DFT results

orthorhombic ordered Ga0.5Al0.5BrCl (space group Fmm2); DD-r2SCANH with spin-orbit coupling; calculated bandgap: 5.76 eV
wurtzite MgO (space group P63mc), +3% biaxial strain in the (11-20) plane; PBE; total (electronic + ionic) dielectric constant: 6.5; vs lab value: unstrained MgO (Fm-3m): static permittivity = 9.65 (298 K, dielectric measurement)
hexagonal Ca2La3Pb3I (space group P63/mcm); PBE; calculated bandgap: 0.00 eV
CsLiFe2O4 (space group Pma2); r²SCAN; maximum magnetic moment on an individual atom: 3.49 μ_B; volume magnetization μ_0M: 0.00 T; E(lowest non-FM order) − E(FM): -430 meV per magnetic atom
rhombohedral Cd2MnUO6 (space group R3); r2SCAN+U; D_calc: 7.51 g/cm3; formation energy ΔE_cp relative to the most competing phases: 15 meV/atom
MoVC2 (space group R-3m); PBEsol; elastic constant C13: 233.8 GPa; elastic constant C33: 555.3 GPa; elastic constant C44: 239.5 GPa; Drude ħω_p (rms average over x, y and z): 6.784 eV; free-carrier plasma energy in the ab plane: 6.804 eV; c-axis Drude plasma frequency: 6.743 eV
monoclinic TiSiN2O (space group P21); PBE; minimum optical phonon frequency ω_min at the Γ point (imaginary modes negative): 149.0 cm⁻¹; mean clamped-ion dielectric constant: 4.806; n_∞ (orientational average): 2.192
rhombohedral Ta3VMo2Os2 (space group R3m); r²SCAN; magnetic moment: 0.00 μB per atom